First-principles data

## Hf2Cu2Ga in P4/mbm
r²SCAN results
formation energy from the elements: -0.31 eV atom⁻¹

## hexagonal ZnTiO3, zinc-site beryllium, sublattice concentration 1/8
HSE06 results
computed largest energy gap near the Fermi level: 4.686 eV
computed E_gap (HOMO-LUMO): 4.686 eV
measured: undoped ZnTiO3 (R-3): band gap = 3.1 eV

## Rb2NiAuBr6 in I4/mmm
r2SCAN+U+rVV10 results
electron occupation of the 4p subshell per rubidium atom: 6.0
mean energy of the filled rubidium 4p states measured from the valence band edge: -10.08 eV
electron occupation of the 3d subshell per nickel atom: 8.4
mean energy of the filled nickel 3d states measured from the valence band edge: -3.91 eV
electron occupation of the 5d subshell per gold atom: 9.5
mean energy of the filled gold 5d states measured from the valence band edge: -3.52 eV

## Ni3PtGa3Al in R3
r²SCAN results
free-carrier plasma energy without interband screening: 3.07 eV
lowest plasmon frequency: 17.91 eV
αs (opaque sample): 45 %
visible light transmittance of a 10 nm film: 21 %
width of the energy range where the principal components of Re ε differ in sign: 0.00 eV
⟨ε2^inter⟩ (800–2500 nm): 37

## CsLaS2 in P63/mmc
PBEsol results
effective mass of electrons: 0.60 m0

## Co39Ni40 in I4/m
r²SCAN results
max. atomic moment: 2.08 μ_B
Js: 1.40 T
unsigned degree of spin polarisation at EF: 59 %
E(lowest non-FM order) − E(FM): 52 meV per magnetic atom

## Y2W4Ni3C3 in C2/c
r²SCAN results
atomic volume: 13.6 A^3/atom

## Cu2ZnSiS2Te2 in C2, -0.75% (001) biaxial strain
DD-r2SCANH results
computed smallest valence-to-conduction band gap at the same k-point: 1.832 eV

## CeNi5 in P6/mmm
r²SCAN results
atomic volume: 13.4 A^3/atom
measured: volume = 13.72 Å³/atom (diffraction)

## Yb2MgSi2 in P4/mbm
r²SCAN results
density of states at the Fermi level with spin-orbit coupling: 2.13 per eV per atom

## PtAuF6 in P-1
r²SCAN results
G: 12.0 GPa
modulus of elasticity: 32.5 GPa
Poisson ratio: 0.35
density: 7.55 g/cm^3
hydrostatic bulk modulus: 33.6 GPa
A^U: 7.0

## NaCrSeS in R3m, at 600 K
r²SCAN results
phonon frequency below which 50% of the heat is carried: 88 cm⁻¹
phonon frequency below which 90% of the heat is carried: 151 cm⁻¹

## Nb2FePtSn2 in I-42d
r2SCAN shifted to the HSE06 gap results
ordinary-ray index of refraction at a wavelength of 589 nm: 6.99
index of refraction along c at a wavelength of 589 nm: 7.40

## Tl2ZrS3 in P21/m, at T = 300 K
r2SCAN+rVV10 results
50% quantile of the κL-weighted phonon frequency distribution for a 100 nm grain size: 41 cm⁻¹
90% quantile of the κL-weighted phonon frequency distribution for a 100 nm grain size: 203 cm⁻¹

## Ag15InSn7TcSe8S16 in P1
r2SCANh results
remark: the magnetic order is undecided
net magnetization: 0.10 μB/atom

## Pb5SnTe6 in C2/m
HSE06 results
computed smallest valence-to-conduction band gap at the same k-point: 0.905 eV

## Na2GdF6 in P321
HSE06 results
computed Eg: 0.50 eV

## Sr16Ni15CoO48 in Cm
r2SCAN+U results
density: 5.36 g/cm^3
energy relative to competing phases: 0 meV atom⁻¹

## Sr2ScNbO6 in Fm-3m
HSE06 results
atomic volume: 13.2 A^3/atom

## Fe5B2 in C2/c, (40-1) surface
r²SCAN results
E_surf: 2.80 J m⁻²

## KNaGa2BiSb7 in Pmn21, temperature: 600, bands: hse06, carriers: electrons, doping: 19
strained cells' stresses (r2SCAN+rVV10) results
longitudinal elastic modulus (AMSET input): 48 GPa

## Ca2IrGa3 in P63/mmc
r²SCAN results
interband contribution to ε2 at 0.5 eV: 48
interband contribution to ε2 at 0.75 eV: 28
interband contribution to ε2 at 1 eV: 19
interband contribution to ε2 at 1.25 eV: 19
interband contribution to ε2 at 1.5 eV: 17
interband contribution to ε2 at 2 eV: 20

## BeGeN2 in I-42d, -0.8% (100) biaxial strain
r²SCAN results
atomic volume: 9.1 A^3/atom

## Sc3Pt4Sn4 in Immm
r²SCAN results
interband contribution to ε2 at 3 eV: 16
interband contribution to ε2 at 5 eV: 8.9

## La3OsCl3 in P21/m
r2SCAN+rVV10 results
lanthanum 5d density of states at the Fermi energy per eV per lanthanum atom: 0.19
lanthanum 4f density of states at the Fermi energy per eV per lanthanum atom: 0.016
osmium 5d density of states at the Fermi energy per eV per osmium atom: 0.031
chlorine 3p density of states at the Fermi energy per eV per chlorine atom: 0.007

## Y5SbSe4 in Immm
r2SCAN+rVV10 results
computed band gap with SOC: 0.00 eV

## Sr2Pd5Cu2Sb in P4/mbm
r²SCAN results
free-carrier plasma energy without interband screening: 2.75 eV
lowest principal unscreened plasma frequency: 2.39 eV
lowest plasmon frequency: 9.69 eV
αs (opaque sample): 46 %
visible light transmittance of a 10 nm film: 22 %
width of the energy range where the principal components of Re ε differ in sign: 0.00 eV

## Na3YbCl6 in R3
r2SCAN+rVV10 results
first-neighbor distance r(Yb–Cl): 2.59 angstrom
first-neighbor distance r(Na–Cl): 2.72 angstrom

## SiH2S in Pmmn
r2SCAN+rVV10 results
mean Bader charge on silicon atoms: 2.73 e
mean Bader charge on hydrogen atoms: -0.67 e
mean Bader charge on sulfur atoms: -1.39 e

## CaMgAuAl in Amm2
r²SCAN results
absolute value of the nuclear quadrupole coupling constant of aluminum: 4.61 MHz
frequency of the uppermost Al NQR line: 1.30 MHz

## C7H5NO5Pb in P21/c
r2SCAN+rVV10 shifted to the HSE06 gap results
lowest photon energy with direct absorption coefficient α_dir ≥ 1 μm⁻¹: 3.92 eV
computed excess of the optical onset over the energy gap: 0.23 eV
lowest photon energy with direct absorption coefficient α_dir ≥ 10 μm⁻¹: 4.10 eV
direct optical absorption coefficient α at λ = 589 nm: 0.00 per μm
theoretical maximum power conversion efficiency of a 0.5 μm thick solar cell from direct absorption: 0.1 %

## CsBePO4 in Pnma, hole-type charge carriers
r2SCAN with spin–orbit coupling results
Seebeck coefficient S at T = 900 K and doping concentration 1e+18 cm⁻³: 755 μV K⁻¹
Seebeck coefficient S at T = 900 K and doping concentration 1e+19 cm⁻³: 557 μV K⁻¹
Seebeck coefficient S at T = 900 K and doping concentration 1e+20 cm⁻³: 359 μV K⁻¹
Seebeck coefficient S at T = 900 K and doping concentration 1e+21 cm⁻³: 165 μV K⁻¹